First-principles data

Q: What does r²SCAN give for Al2 Cu4 Mg1 Ti1 (P4/mmm) (remark: metallic, and in good metals electrons carry most of the heat)?
A: The bulk-to-shear modulus ratio is 2.03, the longitudinal sound velocity v$_{L}$ is 5.94 km/s, the shear sound velocity is 3.24 km/s, the average sound velocity is 3.61 km/s, the Debye temp. is 450 K and the glass limit of κ$_{lat}$ is 1.2 W/(m K).

Task: estimate the HSE result for Al1 As3 In4 P2 (R3m).
Answer: theoretical E$_{g}$ (direct) 1.039 eV and harmonic average of the effective mass of holes over crystal directions 0.156 m_e

Task: estimate the r²SCAN+DMFT at 600 K with a fixed double counting result for Co1 In2 Y1 (Pmma) (double counting: fixed, bands: r2scan, kelvin: 600).
Answer: magnetic-ion character at the poorer band edge in DMFT, set to 0 if gapless or if a wide band determines the gap 0.00 %

Task: estimate the GGA-PBEsol result for Fr2MgSe2 (Ibam).
Answer: harmonic average of the effective mass of holes over crystal directions 1.214 m_e

Task: estimate the HSE result for ScPt2Si2 (I4/mmm).
Answer: theoretical electronic band gap 0.00 eV

Q: What does r²SCAN give for Ba3Sc2P4 (Pnna)?
A: The atomic volume is 30.8 Å³ per atom.

Q: What does r²SCAN+rVV10 give for Ag1 Br3 Rb2 (Pnma)?
A: The G-modulus is 7.9 GPa, the modulus of elasticity in tension is 20.7 GPa, the ν is 0.31, the D$_{calc}$ is 4.24 g/cm3, the bulk modulus −V(∂P/∂V) is 18.1 GPa and the universal elastic anisotropy index is 0.43.
When it is measured, the bulk modulus is 17.5 GPa (single crystal, 293 K, single-crystal X-ray diffraction in a diamond anvil cell).

Q: What does r²SCAN give for Sr3WO6 (Cc)?
A: The optical dielectric constant calculated with r2SCAN is 3.93.

Q: What does r²SCAN+rVV10 give for dinitrogen tetraoxide (N$_{2}$O$_{4}$) (P-1)?
A: The E(VB) − E(VB−1) is 1.19 eV.

Q: What does r²SCAN give for VCu (P4/nmm)?
A: The ratio of the two largest principal plasma energies (smaller/larger) is 1, the fraction of incident solar radiation absorbed by a flat surface is 40 %, the luminous transmittance in daylight (10 nm film) is 15 %, the negative of the ratio of the real to the imaginary part of the permittivity at 633 nm is 0.00, the optical reflectivity at a wavelength of 633 nm is 60 % and the difference in %R between polarizations (λ = 633 nm) is 2 points.

Task: estimate the r²SCAN result for Y2NiGe2 (C2/m).
Answer: net spin moment 0.12 μ_B/atom

Q: What does r²SCAN+rVV10 give for P4/mmm TiAl(110) on R-3m KLuS2(0001) (remark: this method failed a lab check: work of separation)?
A: The work per unit area to separate the interface into two free surfaces is 0.269 J/m^2.

Q: What does r²SCAN+U+rVV10 give for C$_{4}$H$_{12}$CoO$_{9}$ (Cc)?
A: The B$_{0}$ is 25 GPa.

Task: estimate the DFT-LDA result for SrCu3Ge4O12 (Im-3) (remark: doubtful: it includes the strain energy of another functional's geometry).
Answer: formation energy from the elements -1.74 eV per atom

Q: What does PET-MAD-S 1.6 (machine-learned potential) give for N1 Sn1 Ti2 (R-3m)?
A: The formation energy from the elements is -1.17 eV per atom.

Task: estimate the r²SCAN result for Zr2Ti3In3 (Immm).
Answer: max. atomic-sphere spin moment m$_{s}$ 1.12 μ_B

Q: What does r²SCAN+rVV10 give for tetragonal Mo$_{3}$B$_{2}$(100) on a rhombohedral YOF(01-12) substrate (remark: this method failed a lab check: work of separation)?
A: The work per unit area to separate the interface into two free surfaces is 1.30 J/m^2.

Task: estimate the PET-MAD-S 1.6 (machine-learned potential) result for Ac4 S1 Se3 Te2 (Cm).
Answer: atomic volume 35.6 Å³ per atom

Task: estimate the r²SCAN+rVV10 result for monoclinic Cr$_{3}$Te$_{4}$.
Answer: Cr 3d partial density of states at the Fermi level per eV per Cr atom 0.39, Te 5s partial density of states at the Fermi level per eV per Te atom 0.039 and Te 5p partial density of states at the Fermi level per eV per Te atom 0.19

Q: What does r²SCAN give for Ga3 V2 (C2/m)?
A: The wavenumber of the lowest-lying optical phonon at the Brillouin zone centre (negative if imaginary) is 118.3 cm⁻¹.

Task: estimate the r²SCAN+U result for K3UBr6 (P21/c).
Answer: shortest U–Br bond length 2.92 Å and shortest K–Br bond length 3.20 Å

Task: estimate the r²SCAN result for Ge5 Se4 Te1 (C2/m).
Answer: EFG V$_{zz}$ (Te) -4.72 ×10²¹ V/m² and EFG asymmetry parameter η at the Te site 0.94

Q: What does r²SCAN give for Y4Ir2Cu (R-3m)?
A: The σ$_{abs}$/V for a small spherical nanoparticle in water at λ = 400–700 nm is 21 μm²/μm³ and the σ$_{abs}$/V for a small spherical nanoparticle in water at λ = 700–1350 nm is 7.7 μm²/μm³.

Q: What does r²SCAN+rVV10 give for C14H28N2O8 (P-1)?
A: The E_above_hull is 112 meV per atom, the cohesive energy E$_{c}$ is 4.43 eV per atom and the D$_{calc}$ is 1.47 g/cm3.

Q: What does HSEsol give for Sc1 Sn1 Sr1 (P4/nmm)?
A: The mean density of states in a window of roughly ±0.2 eV centred on E$_{F}$ is 1.030 states/eV per atom.

Task: estimate the r²SCAN+rVV10 shifted to the HSE06 gap result for Au1 S2 Y1 (C2/c).
Answer: long-wavelength limit of the optical refractive index n$_{∞}$ 2.52, electronic dielectric constant 6.34, 589 nm refractive index 2.72, optical birefringence (λ → ∞) 0.301, optical birefringence at 589 nm 0.403 and direct absorption onset at α = 1 μm⁻¹ 2.66 eV

Q: What does GGA-PBEsol give for ZrRuCoP2 (I-4m2)?
A: The atomic volume is 13.4 Å³ per atom.

Q: What does r²SCAN give for Co1 Ir3 Y2 (R-3m)?
A: The max. atomic-sphere spin moment m$_{s}$ is 1.74 μ_B.

Q: What does r²SCAN give for CaMgAuGa (Cmc21)?
A: The mean Bader charge on calcium atoms is 1.36 e, the mean Bader charge on magnesium atoms is 1.40 e, the mean Bader charge on gold atoms is -2.09 e and the mean Bader charge on gallium atoms is -0.67 e.

Q: What does r²SCAN give for Ta2PtGa3 (R-3m) (on the lattice of Ta2PtCu3)?
A: The wavenumber of the lowest-lying optical phonon at the Brillouin zone centre (negative if imaginary) is 58.87 cm⁻¹.

Task: estimate the r²SCAN result for Rh5 Sb5 V4 (I-4).
Answer: effective mass of electrons 1.20 m_e

Task: estimate the GGA-PBEsol result for Pb3 Si11 (I-4m2).
Answer: mean density of states in a window of roughly ±0.4 eV centred on E$_{F}$ 0.149 states/eV per atom, modulus of rigidity (Hill average) 35.01 GPa, E$_{VRH}$ 90.13 GPa, elastic constant C$_{11}$ 120.5 GPa, elastic constant C$_{12}$ 36.19 GPa and elastic constant C$_{13}$ 54.95 GPa